Simulation summary

- Sr4BaO5 (space group C2/m): r²SCAN frequency-pressure slope of the highest phonon mode 4.9 cm-1/GPa, Grüneisen constant of the highest-frequency vibration 1.06, minimum phonon Gruneisen parameter with a low-frequency cutoff of 50 cm-1 0.9, modulus of volume elasticity 88 GPa
- Cu2O4Se (space group P21/c): r²SCAN frequency-pressure slope of the highest phonon mode 0.9 cm-1/GPa, Grüneisen constant of the highest-frequency vibration 0.07, minimum phonon Gruneisen parameter with a low-frequency cutoff of 50 cm-1 -0.3, modulus of volume elasticity 58 GPa [expt.: Cu2O4Se (cubic, P213): bulk modulus 74.8 GPa (quoted from earlier high-pressure experiment)]